Computed values

| Compound | Space group | Case | Theory | Remark | Result | expt. |
|---|---|---|---|---|---|---|
| cesium bismuth bromide | P-3m1 | - | B3LYP | - | calculated lowest direct bandgap 3.79 eV | optical gap 2.66 eV (powder, diffuse reflectance) |
| EuIr2Si2 | I4/mmm | - | BLYP | - | cell length a 4.191 angstrom; unit-cell edge length c 10.392 angstrom | a = 4.084, c = 10.111 Å (300 K, synchrotron powder diffraction) |
| iron disilicide | P4/mmm | +1% [001] uniaxial strain | DFT (PBEsol) | - | lowest zone-centre optic mode frequency (negative when imaginary) 227.1 cm⁻¹ | - |
| Cu4TiTe4 | I-42m | conduction electrons | r²SCAN + spin-orbit coupling | The undoped crystal's own electrons and holes change the coefficient by 10 μV/K or more up to 10¹⁹ per cm³ at 900 K, and the second set's often at heavier doping and lower temperature too. Those values hang on the gap, and on giving electrons and holes the same relaxation time. r2SCAN usually makes a gap too narrow. HSE06 gives these bands a gap of 1.47 eV | Seebeck coefficient at 600 K and a carrier concentration of 1e+18 cm⁻³ -692 μV K⁻¹; Seebeck coefficient at 600 K and a carrier concentration of 1e+19 cm⁻³ -495 μV K⁻¹; Seebeck coefficient at 600 K and a carrier concentration of 1e+20 cm⁻³ -301 μV K⁻¹; Seebeck coefficient at 600 K and a carrier concentration of 1e+21 cm⁻³ -138 μV K⁻¹ | - |
| lead orthosilicate | P-1 | conduction electrons | r²SCAN + spin-orbit coupling | - | (S²σ/τ)_max at room temperature 12 ×10¹⁰ W/(m K² s); (S²σ/τ)_max at T = 600 K 26 ×10¹⁰ W/(m K² s); (S²σ/τ)_max at T = 900 K 35 ×10¹⁰ W/(m K² s) | - |
| CaAg2Sn2 | I4/mmm | - | DFT (r2SCAN) | - | colour parameter L* 72; colour parameter a* -1; CIELAB b* -5; CIE 1976 a,b chroma 5 | - |
| LaYPd4In2 | P-6m2 | - | DFT (r2SCAN) | - | spectral reflectance R(λ) at 450 nm 38 %; spectral reflectance R(λ) at 550 nm 32 %; spectral reflectance R(λ) at 633 nm 60 %; spectral reflectance R(λ) at 650 nm 64 % | - |
| ditellurium pentoxide | P21 | - | DFT (r2SCAN) | - | formation enthalpy -1.00 eV/atom | - |
| BaGaSbO5 | C2/c | - | DFT (r2SCAN) | - | energy above the convex hull 37 meV per atom; cohesive energy per atom 4.91 eV/atom; D_calc 5.95 g/cm³; spin-orbit-corrected formation energy per atom -2.199 eV/atom | - |
| delta-AuSn | P63/mmc | - | WC | - | formation enthalpy -0.22 eV/atom | formation enthalpy -30.5 kJ/mol, or -0.158 eV/atom (hexagonal, 298 K) |
| InGa3Sb4 | R3m | V_Ga[0] center (site 6 of 6), 48-site supercell | SOGGA | - | calculated ε(lowest unoccupied) − ε(highest occupied) 0.000 eV | - |
| Zr10WSb5 | I422 | - | DFT (r2SCAN) | - | worst-axis ρ0λ 52.1 ×10⁻¹⁶ Ω m² | - |
| TiTaNb2 | P4/mmm | - | DFT (r2SCAN) | - | K 148 GPa | - |
| NdMnSbO | P4/nmm | - | r²SCAN shifted to the HSE06 gap | - | static refractive index n(0) 3.11; electronic dielectric constant 9.68; refractive index at 589 nm 3.70; double refraction at long wavelengths 0.206; Δn at 589 nm 0.021; photon energy at which the direct absorption coefficient reaches 1 μm⁻¹ 1.46 eV | - |
| Y4Au3Li | P4/mmm | under biaxial strain of +2.4% in the (001) plane, other dimensions fixed | hybrid DFT (HSE06) | - | lowest zone-centre optic mode frequency (negative when imaginary) 33.19 cm⁻¹ | - |
| Zr3FeGa3 | C2/m | - | DFT (r2SCAN) | - | formation enthalpy -0.55 eV/atom | - |
| Sr2Ni3IrGe4 | P-4m2 | - | DFT (r2SCAN) | - | net spin moment μS from a spin-orbit calculation 0.27 μB per formula unit | - |
| Li6Mn2O7 | P-1 | - | r²SCAN+U | - | D_calc 3.39 g/cm³; energy relative to competing phases 31 meV per atom | - |
| NaTa0.25Nb0.75O3/LaAl0.5Sc0.5O3 heterojunction, coherently strained to (001)-oriented NaTa0.25Nb0.75O3 | - | - | a dielectric-dependent hybrid + spin-orbit coupling | this method failed a lab check: barrier for electrons | conduction-band offset (second layer minus the first layer) 2.913 eV | - |
| Y6Bi17TiO36 | P1 | (1-10) surface | DFT (r2SCAN) | perhaps lowered by a distortion | γ_surf 0.54 J/m2 | - |
| YNbRu2 | Fm-3m | - | DFT (r2SCAN) | - | bulk modulus B0 180 GPa | - |
| Ba3Ni2O6 | I4/mmm | -1.6% biaxial strain in the (100) plane | MACE-MPA-0 (machine-learned potential) | - | E(ε) − E(0) 3.638 meV per atom; mean biaxial stress (tension positive) -2.324 GPa | - |
| Mg2(BO3)F | Pnma | V_F center, under the most favorable growth conditions for the defect | r²SCAN with HSE06 band edges | further charges may be stable | formation energy in the +1 charge state with the Fermi level at the valence band maximum -2.08 eV; formation energy in the 0 charge state with the Fermi level at the valence band maximum 2.14 eV; formation energy in the -1 charge state with the Fermi level at the valence band maximum 7.34 eV | - |
| ScInTe3(010) surface | Cmc21 | Te-terminated, with Te and In beneath, from the bulk band edges | hybrid DFT (HSE06) | - | surface ionization potential 5.53 eV | - |